Computed values

Within r2SCAN+U, Mg$_2$NiO$_3$ [#71] is found to have a vib. entropy (50 K) of 1.2 J/(mol K), a vib. entropy (100 K) of 11.4 J/(mol K), a vib. entropy (200 K) of 50.4 J/(mol K), a vib. entropy (298 K) of 90.0 J/(mol K), a vib. entropy (600 K) of 180.0 J/(mol K) and a vib. entropy (1000 K) of 252.6 J/(mol K).
Within r²SCAN, EuZnSi [#194] is found to have an energy above the convex hull of 0.0 meV atom⁻¹, a crystal binding energy relative to isolated atoms of 3.35 eV atom⁻¹, a density of states at the Fermi level of 0.65 per eV per atom, a Sommerfeld constant without mass enhancement of 4.56 mJ/(mol K²) and a ρ of 6.17 g/cm³.
Within r2SCAN, harmonic, Hf3AsN3 [C2/m] is found to have a high-to-low edge ratio of the lowest-lying vibrational band gap at the r2SCAN level (1 if no gap opens) of 1.14, an E$_{ZPE}$ (r2SCAN) of 57.9 meV atom⁻¹ and a S$_{vib}$(298 K, r2SCAN) of 169.4 J/(mol K).
Cu$_6$Sn$_5$:Ni (5 Ni_Cu per 12 Cu sites) was studied in r²SCAN, where its volume change on formation from the elements equals -9.07 %, its formation enthalpy equals -0.166 eV/atom and its energy relative to competing phases equals -0.018 eV/atom.
Within r²SCAN, Zr$_3$Ni$_3$PdAs$_4$ [#6] is found to have an energy above the convex hull of 40 meV atom⁻¹, a crystal binding energy relative to isolated atoms of 5.11 eV atom⁻¹, a density of states at the Fermi level of 0.17 per eV per atom, a Sommerfeld constant without mass enhancement of 4.4 mJ/(mol K²) and a ρ of 7.79 g/cm³.
Within PBEsol+DMFT, MoNiAl [#187] is found to have an electronic specific-heat coefficient γ of 12.774 mJ/(mol K²).
Sc$_4$YN$_5$ [#71] was studied in r²SCAN, where its lowest optical phonon frequency at Γ (imaginary shown as negative) equals 153.8 cm⁻¹, its directionally averaged linear coefficient of thermal expansion (CTE) at 300 K equals 8.181 10⁻⁶/K, its average Grüneisen parameter at 300 K equals 1.857, its Cp (300 K) equals 196.3 J/(mol K) and its entropy at 298.15 K equals 169.2 J/(mol K).
K$_4$Hg$_2$PoSe [#141] was studied in r2SCAN+rVV10, harmonic, where its high-to-low edge ratio of the lowest-lying vibrational band gap at the r2SCAN level (1 if no gap opens) equals 1, its E$_{ZPE}$ (r2SCAN) equals 15.1 meV atom⁻¹ and its S$_{vib}$(298 K, r2SCAN) equals 420.0 J/(mol K).
Tl$_2$Ni$_2$O$_5$ [#123] was studied in r2SCAN+U, where its energy above the convex hull equals 255 meV atom⁻¹, its density of states at the Fermi level equals 0.29 per eV per atom, its Sommerfeld constant without mass enhancement equals 6.03 mJ/(mol K²), its ρ equals 9.24 g/cm³ and its DFT+SOC formation energy equals -0.748 eV atom⁻¹.
Cr2CP2 [R-3m] was studied in PBEsol+DMFT, where its electronic specific-heat coefficient γ equals 14.910 mJ/(mol K²).
Within r2SCAN+rVV10, Rb$_2$AgHg$_2$Cl$_8$ [#12] is found to have a heat capacity at 50 K and constant volume of 161 J/(mol K), a heat capacity at 100 K and constant volume of 243 J/(mol K), a heat capacity at 200 K and constant volume of 296 J/(mol K), a heat capacity at 298 K and constant volume of 311 J/(mol K), a heat capacity at 600 K and constant volume of 321 J/(mol K) and a heat capacity at 1000 K and constant volume of 322 J/(mol K).
Within r2SCAN+rVV10, RbMnSe$_2$ [#119] is found to have an energy above the convex hull of 130 meV atom⁻¹, a crystal binding energy relative to isolated atoms of 3.40 eV atom⁻¹, a density of states at the Fermi level of 0.42 per eV per atom, a Sommerfeld constant without mass enhancement of 3.92 mJ/(mol K²) and a ρ of 4.47 g/cm³.
TiMn$_6$Al$_6$ [#44] was studied in r²SCAN, where its energy above the convex hull equals 113 meV atom⁻¹, its crystal binding energy relative to isolated atoms equals 3.73 eV atom⁻¹, its density of states at the Fermi level equals 0.34 per eV per atom, its Sommerfeld constant without mass enhancement equals 10.5 mJ/(mol K²) and its ρ equals 4.70 g/cm³.
B33 ZrNi [Cmcm] was studied in r²SCAN, where its energy above the convex hull equals 0.0 meV atom⁻¹, its crystal binding energy relative to isolated atoms equals 5.63 eV atom⁻¹, its density of states at the Fermi level equals 0.49 per eV per atom, its Sommerfeld constant without mass enhancement equals 2.30 mJ/(mol K²) and its ρ equals 7.52 g/cm³. Experiment gives ZrNi (Cmcm) a cohesive energy of 5.88 eV per atom (B33 (CrB type)) and a Sommerfeld coefficient of 4 mJ/(mol K²) (CrB type).
Y$_6$NiRh [#26] was studied in r²SCAN, where its energy above the convex hull equals 4 meV atom⁻¹, its crystal binding energy relative to isolated atoms equals 4.71 eV atom⁻¹, its density of states at the Fermi level equals 0.94 per eV per atom, its Sommerfeld constant without mass enhancement equals 17.68 mJ/(mol K²) and its ρ equals 5.34 g/cm³.
Within r2SCAN+U, double perovskite Nd$_2$CoMnO$_6$ is found to have a heat capacity at 50 K and constant volume of 28 J/(mol K), a heat capacity at 100 K and constant volume of 79 J/(mol K), a heat capacity at 200 K and constant volume of 158 J/(mol K), a heat capacity at 298 K and constant volume of 197 J/(mol K), a heat capacity at 600 K and constant volume of 234 J/(mol K) and a heat capacity at 1000 K and constant volume of 244 J/(mol K).
La$_2$FeRhSi$_2$ [#115] was studied in r²SCAN, where its energy above the convex hull equals 74 meV atom⁻¹, its crystal binding energy relative to isolated atoms equals 5.27 eV atom⁻¹, its density of states at the Fermi level equals 0.77 per eV per atom, its Sommerfeld constant without mass enhancement equals 10.80 mJ/(mol K²) and its ρ equals 6.48 g/cm³.
Within r²SCAN, MgHf$_{12}$In$_3$ [#123] is found to have an energy above the convex hull of 27 meV atom⁻¹, a crystal binding energy relative to isolated atoms of 5.44 eV atom⁻¹, a density of states at the Fermi level of 0.85 per eV per atom, a Sommerfeld constant without mass enhancement of 31.8 mJ/(mol K²), a ρ of 12.11 g/cm³ and a DFT+SOC formation energy of -0.110 eV atom⁻¹.
BaMn2O4(O2)2 [Fddd] was studied in r²SCAN, where its vib. entropy (50 K) equals 23 J/(mol K), its vib. entropy (100 K) equals 65 J/(mol K), its vib. entropy (200 K) equals 148 J/(mol K), its vib. entropy (298 K) equals 220 J/(mol K), its vib. entropy (600 K) equals 380 J/(mol K) and its vib. entropy (1000 K) equals 512 J/(mol K).
Within PBEsol+DMFT, Sc$_3$CoIn$_2$ [#123] is found to have an electronic specific-heat coefficient γ of 17.388 mJ/(mol K²).
Sr$_2$Pt$_4$As$_2$P [#119] was studied in r²SCAN, where its energy above the convex hull equals 21 meV atom⁻¹, its crystal binding energy relative to isolated atoms equals 4.91 eV atom⁻¹, its density of states at the Fermi level equals 0.63 per eV per atom, its Sommerfeld constant without mass enhancement equals 13.32 mJ/(mol K²), its ρ equals 10.54 g/cm³ and its DFT+SOC formation energy equals -0.935 eV atom⁻¹.
Rb$_3$NaTh$_2$S$_6$ [#12] was studied in r2SCAN+rVV10, where its vib. entropy (50 K) equals 64 J/(mol K), its vib. entropy (100 K) equals 172 J/(mol K), its vib. entropy (200 K) equals 338 J/(mol K), its vib. entropy (298 K) equals 449 J/(mol K), its vib. entropy (600 K) equals 652 J/(mol K) and its vib. entropy (1000 K) equals 803 J/(mol K).
Within r²SCAN, LaRh(BO$_3$)$_2$ [#148] is found to have a vib. entropy (50 K) of 13 J/(mol K), a vib. entropy (100 K) of 45 J/(mol K), a vib. entropy (200 K) of 110 J/(mol K), a vib. entropy (298 K) of 166 J/(mol K), a vib. entropy (600 K) of 296 J/(mol K) and a vib. entropy (1000 K) of 411 J/(mol K).
CuZn2Ga [Cmcm] was studied in r²SCAN, where its energy above the convex hull equals 68 meV atom⁻¹, its crystal binding energy relative to isolated atoms equals 2.44 eV atom⁻¹, its density of states at the Fermi level equals 0.28 per eV per atom, its Sommerfeld constant without mass enhancement equals 2.68 mJ/(mol K²) and its ρ equals 7.61 g/cm³.
CaRhSiN [#129] was studied in PBEsol+DMFT, where its electronic specific-heat coefficient γ equals 0.832 mJ/(mol K²).
Within PBEsol+DMFT, Mg$_3$HfTi$_2$Pd$_6$ [#65] is found to have an electronic specific-heat coefficient γ of 28.86 mJ/(mol K²).
Nb$_3$Ti$_2$Mo [#38] was studied in PBEsol+DMFT, where its electronic specific-heat coefficient γ equals 26.940 mJ/(mol K²).
Within r²SCAN, CeRhGe$_3$ [#107] is found to have an energy above the convex hull of 0.0 meV atom⁻¹, a crystal binding energy relative to isolated atoms of 4.97 eV atom⁻¹, a density of states at the Fermi level of 0.33 per eV per atom, a Sommerfeld constant without mass enhancement of 3.85 mJ/(mol K²) and a ρ of 7.85 g/cm³. When it is measured, the Sommerfeld coefficient is 40 mJ/(mol K²).
Within r²SCAN, rutile MgF2 [P42/mnm] is found to have a vib. entropy (50 K) of 1.8 J/(mol K), a vib. entropy (100 K) of 10.2 J/(mol K), a vib. entropy (200 K) of 34.2 J/(mol K), a vib. entropy (298 K) of 56.1 J/(mol K), a vib. entropy (600 K) of 102.3 J/(mol K) and a vib. entropy (1000 K) of 139.2 J/(mol K). In experiments on MgF2 (P42/mnm), the standard entropy is 57.2 J/(mol K) (rutile, 298 K).
Within r²SCAN, Y$_2$RhIr$_3$P$_4$ [#115] is found to have an energy above the convex hull of 44 meV atom⁻¹, a crystal binding energy relative to isolated atoms of 5.99 eV atom⁻¹, a density of states at the Fermi level of 0.42 per eV per atom, a Sommerfeld constant without mass enhancement of 10.0 mJ/(mol K²), a ρ of 10.15 g/cm³ and a DFT+SOC formation energy of -1.128 eV atom⁻¹.
Within r2SCAN+rVV10, harmonic, Hf4Be2GeSiTe2 [Pmm2] is found to have a phonon cutoff frequency from r2SCAN of 627 cm⁻¹, a S$_{vib}$(298 K, r2SCAN) of 299 J/(mol K), a r2SCAN imaginary soft-mode frequency (most negative value, 0 if none) of 0 cm⁻¹, an RMS displacement of Ge along one axis at 0 K (r2SCAN) of 0.035 Å, a germanium phonon band centre ω$_{av}$ (r2SCAN) of 219 cm⁻¹ and a germanium mean force constant ⟨F⟩ calculated with r2SCAN of 226 N/m.
Co3Ni [P63/mmc] was studied in PBEsol+DMFT at 600 K with a fixed double counting, where its DMFT magnetic-ion character of the band-edge states (lesser of the two edge values, 0 if there is no gap or a broad band defines it) equals 0.00 % and its electronic heat capacity coefficient by DMFT equals 88.0 mJ/(mol K²).